DFT results

Sc8Ni2Ir (No. 12) by r2SCAN meta-GGA → reflectivity at 450 nm 46 %, reflectivity at 550 nm 45 %, reflectivity at 633 nm 49 %, reflectivity at 650 nm 49 %
SrIr3Si7 (No. 167) by r2SCAN meta-GGA → Sr-4d N(EF) per eV per Sr atom 0.20, Ir-5d N(EF) per eV per Ir atom 0.20, Si-3p N(EF) per eV per Si atom 0.20
NiIrO4 (No. 65) by r2SCAN meta-GGA → formation enthalpy -0.96 eV atom⁻¹
Rb8Co3O8 (No. 12) by r2SCAN+U → Curie–Weiss θ 6.6 K
I-42d ZnSiAs2(110) on I-42d ZnGeAs2(110) by r2SCAN+rVV10 → work of separation per unit interface area 1.76 J m⁻², minimum distance across the interface 2.37 Å, dipole at the interface 0.01 eV
Mo in place of Ti at the interface of TiSi(101) on Si(001), 1.69×10¹⁴ per cm² by r2SCAN meta-GGA (remark: an idealized interface; this method failed its lab check) → interstitial energy in the silicon interior with respect to the main interface site 3.18 eV, energy on the Ti site in the first atomic layer of TiSi relative to the main interface site 0.33 eV, energy difference ΔE (Ti site in the 2nd TiSi atomic plane minus main interfacial site) 0.00 eV, energy to move the dopant from the main interface site to the Ti site in the third atomic layer of TiSi 0.27 eV, ΔE (substituting for Ti in bulk TiSi, relative to the main interface site) 0.11 eV
LiHg2TlO4 (No. 121) by DFT (PBEsol) (remark: doubtful: the cell is unstable against strain in DFT) → elastic stiffness c11 70.10 GPa, elastic stiffness c12 67.41 GPa, elastic stiffness c13 73.21 GPa, elastic stiffness c33 103.3 GPa, elastic stiffness c44 -44.54 GPa
cubic perovskite KZnF3 by r2SCAN+D3 → formation enthalpy -2.86 eV atom⁻¹
CdI2 (No. 166), atomically thin sheet, 4L by rVV10 → cleavage energy 0.29 J m⁻²
CaLaIn4 (No. 44), -1% uniaxial strain parallel to [100] by HSE06 hybrid DFT → computed band gap 0.00 eV
amorphous AlSnZnOx (Al:Sn:Zn = 39:32:29) by r2SCAN+rVV10 (remark: a learned potential made the glass) → harmonic specific heat at 500 K 0.598 J g⁻¹ K⁻¹, harmonic specific heat at 600 K 0.622 J g⁻¹ K⁻¹
P63/mmc Be(0001) on C2/m TaSb2(20-1) by r2SCAN+rVV10 → work of separation per unit area 1.42 J m⁻², minimum interfacial distance 2.39 Å, ΔΦ (Be relative to TaSb2) 0.523 eV
Cu2ScGaO4 (P-3m1), electrons by HSE06 + spin-orbit coupling → thermoelectric power at 600 K and a carrier density of 1e+18 cm⁻³ -495 μV K⁻¹, thermoelectric power at 600 K and a carrier density of 1e+19 cm⁻³ -300 μV K⁻¹, thermoelectric power at 600 K and a carrier density of 1e+20 cm⁻³ -126 μV K⁻¹
Pd5GaAs (No. 123) by r2SCAN + spin-orbit coupling (remark: The undoped crystal's own electrons and holes change the coefficient by 10 μV/K or more up to 10²⁰ per cm³ at 300 K, up to 10²¹ at 600 K and up to 10²¹ at 900 K, and the second set's often at heavier doping and lower temperature too. Those values hang on the overlap, and on giving electrons and holes the same relaxation time. r2SCAN can close a real gap) → undoped thermopower S at 300 K with relaxation time inversely proportional to the DOS 9 μV K⁻¹, undoped thermopower S at 600 K with relaxation time inversely proportional to the DOS 17 μV K⁻¹, undoped thermopower S at 900 K with relaxation time inversely proportional to the DOS 22 μV K⁻¹
MgHgTe2 (No. 122), Hg vacancy by r2SCAN+rVV10 with HSE06 band edges (remark: further charges may be stable) → E_ZPL (electron capture, initial charge -1) 0.96 eV, lattice reorganization energy λ (e⁻ capture, initial q = -1) 0.41 eV, mean phonon energy ħω for electron capture at q = -1 17 meV, Huang–Rhys factor (lower bound) for electron capture in the -1 charge state 24.0, classical barrier for nonradiative electron capture in the -1 charge state 0.18 eV, emission peak energy for radiative electron capture in charge state -1 0.55 eV
Ru2RhAl3 (No. 123) by DFT (PBEsol) → formation enthalpy -0.81 eV atom⁻¹
Ba12FeSi3S20 (No. 6) by r2SCAN+rVV10 → mean Bader atomic volume of barium 26.3 Å3, mean Bader atomic volume of iron 11.0 Å3, mean Bader atomic volume of silicon 5.2 Å3, mean Bader atomic volume of sulfur 31.2 Å3
Ba2V4Te3O18 (No. 15) by r2SCANh → formation enthalpy -2.26 eV atom⁻¹
Rb2MgI3Cl (No. 71) by DFT (PBEsol) → softest optical mode frequency at q = 0 (negative if unstable) 26.99 cm⁻¹, mean high-frequency relative permittivity 3.326, directionally averaged long-wavelength refractive index 1.824
RbKZn2Sb2 (No. 164) by r2SCAN+rVV10 → mean Bader atomic volume of rubidium 30.1 Å3, mean Bader atomic volume of potassium 22.6 Å3, mean Bader atomic volume of zinc 23.0 Å3, mean Bader atomic volume of antimony 45.6 Å3
delafossite CuInO2 by DFT (PBEsol) (remark: without LO-TO splitting) → highest-frequency Γ mode without LO–TO splitting 656 cm⁻¹; vs measured: highest zone-centre phonon 678 cm⁻¹ (3-layer polytype, powder, Raman)
Ti2VIr (No. 131) by r2SCAN meta-GGA → absorption cross section per unit volume of a small sphere in water from 400 to 700 nm 13 μm²/μm³, absorption cross section per unit volume of a small sphere in water from 700 to 1350 nm 3.2 μm²/μm³
zinc-blende AlAs (No. 216), C on the As site next to an As vacancy by r2SCAN meta-GGA → metastable trap level Et − Ev (+/2+) 0.45 eV, metastable trap level Et − Ev (0/+) 0.28 eV, metastable trap level Et − Ev (−/0) 1.49 eV, metastable trap level Et − Ev (2−/−) 1.54 eV
La2Pt4B (No. 11) by r2SCAN meta-GGA → total magnetic moment per atom 0.00 μ_B/atom
MoPd12Au3 (P4/mmm) by r2SCAN meta-GGA → total magnetic moment per atom 0.03 μ_B/atom
GeBiTe3 (P-31m), sheet, 1 layer by r2SCAN+D3(BJ) → cleavage energy 0.28 J m⁻²
Ta4VMoC4 (No. 2), Sc on the Ta site (site 2 of 2), 1/12 substitution by BLYP → mean density of states in a window of roughly ±0.4 eV centred on EF 0.523 states/eV per atom
La21Fe8C12Bi7 (Fm-3m) by r2SCAN meta-GGA → bulk modulus 61 GPa
Ba2ScSbO6 (No. 225), Ba vacancy, in the growth limit that most favours this defect by r2SCAN with HSE06 band edges (remark: further charges may be stable) → E_f(q = +2, EF = E_VBM) 4.75 eV, E_f(q = -1, EF = E_VBM) 4.89 eV, E_f(q = -2, EF = E_VBM) 5.65 eV
InV3O9 (100) surface (No. 15), a half-occupied layer of In termination above O, from the bulk band edges by r2SCAN meta-GGA → conduction band minimum below the vacuum level 5.31 eV
ZrCuAg2 (I4/mmm) by BEEF-vdW → formation enthalpy 0.07 eV atom⁻¹
In2O(PO4) (No. 2), p-type carriers by r2SCAN + spin-orbit coupling → thermoelectric power at 300 K and a carrier density of 1e+18 cm⁻³ 705 μV K⁻¹, thermoelectric power at 300 K and a carrier density of 1e+19 cm⁻³ 507 μV K⁻¹, thermoelectric power at 300 K and a carrier density of 1e+20 cm⁻³ 311 μV K⁻¹, thermoelectric power at 300 K and a carrier density of 1e+21 cm⁻³ 126 μV K⁻¹